In the gas phase, iron (Fe) has a first ionization potential of 7.90 eV as a free atom.

Tables give the first ionization potential of osmium (Os) as 8.44 eV.

In the gas phase, terbium (Tb) has a first ionization potential of 5.86 eV as a free atom.

The first ionization potential of the magnesium (Mg) atom is 7.65 eV.

What is the first ionization potential of beryllium (Be)? It is 9.32 eV.

The element niobium (Nb) has a first ionization potential of 6.76 eV.